Simulation summary

Crystal  Space group  Functional  Bulk modulus B [GPa]  expt.
Ba1 Nb2 O6  Pbam  DFT (r2SCAN)  128  -
Co2Si  Pnma  DFT (r2SCAN)  237  -
anatase-type ZrO2  -  DFT (r2SCAN)  185  ZrO2 (P21/c): bulk modulus = 159 GPa (powder, 298 K, synchrotron X-ray diffraction under hydrostatic pressure)
Hf3Se3S2Te  P1  rVV10  33  -